Simulation summary

rev-vdW-DF2 gives PtN2O2 (R-3m, No. 166) (-1.2% uniaxial strain along [1-100]) an average volume per atom of 14 Å3/atom.
r2SCAN predicts that reidite (zirconium silicate) (I4_1/a, No. 88) (+0.8% biaxial strain in the (001) plane) has a lowest zone-center optical phonon frequency (negative if imaginary) of 198.8 1/cm.
r2SCANh predicts that Mg15PdS16 (Im-3m, No. 229) has a calculated energy band gap of 1.7 eV.
r2SCAN, from the Fermi surface predicts that AuGe (Cmmm) has a mean plasma frequency of 3.34 eV.
HSE06 predicts that Ca3Si2O6(OH)2·2H2O (Cc, No. 9) has a calculated min. direct gap of 6.70 eV.
HSE06+SOC predicts that electrons in Ag2TiO3 (C2/c) has a thermopower at 900 K for a doping level of 1e+18 cm⁻³ of -671 uV/K, a thermopower at 900 K for a doping level of 1e+19 cm⁻³ of -473 uV/K, a thermopower at 900 K for a doping level of 1e+20 cm⁻³ of -278 uV/K and a thermopower at 900 K for a doping level of 1e+21 cm⁻³ of -98 uV/K.
r2SCAN+rVV10 gives Y2Zr2O2N2I3F (P21/m) an enthalpy of formation of -2.6 eV atom⁻¹.
In the lab, unstrained Ta2O5 (phase not stated) shows a refractive index of 2.24 (single crystal, at 514.5 nm). HSE06+BSE gives tantalum pentoxide (Ta2O5) (C2/m, No. 12) (+2.4% uniaxial strain along [100]) a binding energy of the lowest Q = 0 exciton of 0.733 eV, an EX (lowest bright state) of 4.043 eV and a BSE refractive index at 589 nm of 2.078.
r2SCAN gives Pt on the Pd site (site 1 of 2) in Hf5Pd3 (P4/mmm, No. 123) (1 in 12) a near-Fermi-level density of states (DOS, window half-width ≈ 0.4 eV) of 0.712 states/eV per atom.
r2SCAN predicts that CaPdZn (Pnma, No. 62) has a magnitude of the Pd quadrupole coupling constant of 79.6 MHz, a highest ν_NQR(Pd) of 22.3 MHz, a main component Vzz of the EFG tensor at Zn of 2.66 ×10²¹ V/m², a η of the EFG at Zn of 0.58, a magnitude of the Zn quadrupole coupling constant of 7.84 MHz and a highest ν_NQR(Zn) of 2.22 MHz.
HSE06+SOC gives NiRhAs (P4/nmm, No. 129) an intrinsic Seebeck coefficient at 300 K of -5 uV/K, an intrinsic Seebeck coefficient at 600 K of -11 uV/K and an intrinsic Seebeck coefficient at 900 K of -15 uV/K.
In the lab, TaMn2 (P63/mmc) shows a formation enthalpy of -43 kJ/mol (by direct synthesis calorimetry). SCAN gives TaMn2 (P63/mmc) an enthalpy of formation of -0.1 eV atom⁻¹.
r2SCAN+rVV10 predicts that CaSbTe2F (P4/nmm, No. 129) has a −ε′/ε″ (633 nm) of 0.09, a fraction of incident sunlight absorbed by an opaque specimen of 44 %, a width of the hyperbolic region of 0.81 eV and a mean imaginary part of the interband dielectric function from 800 to 2500 nm of 47.
r2SCAN gives ScMnPt2 (P4/mmm, No. 123) an incompressibility of 164 GPa.
r2SCAN gives Ti6PdAu (Pm-3, No. 200) a G of 63.1 GPa, an elastic modulus (E) of 165 GPa, a Poisson ratio (ν) of 0.31, a density ρ of 7.52 g/cm3, a bulk modulus −V(∂P/∂V) of 142 GPa and a universal anisotropy of 0.17.
HSE06 predicts that Na17Al5O16 (Cm, No. 8) has a calculated min. direct gap of 4.21 eV and a calculated energy gap including spin-orbit interaction of 4.12 eV.
r2SCAN+rVV10 gives Ra2PoF2 (I4/mmm, No. 139) an E_hull of 0.0 meV per atom, an E_coh per atom of 4.71 eV atom⁻¹, a density ρ of 7.85 g/cm3 and a formation energy E_f calculated with spin–orbit coupling (SOC) of -3.161 eV atom⁻¹.
SCAN+rVV10 gives Mg4HgPbSe4Te2 (Cm, No. 8) (+3% biaxial strain in the (010) plane) a CBM effective mass of 0.26 m₀.
r2SCAN predicts that CdSiP2 (I-42d) (+1% biaxial strain in the (100) plane) has an average volume per atom of 21 Å3/atom.
r2SCAN gives ZrNb4S8 (P6_3/mmc, No. 194) an average Bader charge of Zr of 2.11 e, an average Bader charge of Nb of 1.51 e and an average Bader charge of S of -1.02 e.
r2SCAN predicts that Ca9Ga10Nb2Si6O42 (P1) has a number of 4s electrons per gallium atom in filled states of 0.5, an occupied Ga 4s band center relative to the valence band maximum of -5.53 eV, a number of 4p electrons per gallium atom in filled states of 0.8, an occupied Ga 4p band center relative to the valence band maximum of -3.40 eV, a number of 4d electrons per niobium atom in filled states of 2.5 and an occupied Nb 4d band center relative to the valence band maximum of -3.41 eV.
MACE-MPA-0 (machine-learned potential) predicts that Mg5SnSTeSe4 (Cm, No. 8) has a lowest zone-center optical phonon frequency (negative if imaginary) of -36.22 1/cm.
r2SCAN predicts that UTl3 (Pm-3m) has a color coordinate L* of 87, an a* of -1, a colour coordinate b* of 6 and a chroma in the CIE L*a*b* colour space of 6.
r2SCAN+rVV10 gives GaH4Br (P1) a CBM effective mass of 1.20 m₀.